Computed values

Q: What does HSE06 give for MgNbPd6 (P4/mmm)?
A: The mean atomic volume is 15.2 Å3/atom.

Experiment gives RuSe2 (Pa-3) a volume of 17.41 Å³/atom (diffraction).
Q: What does r2SCAN give for cubic RuSe2?
A: The mean atomic volume is 17.7 Å3/atom.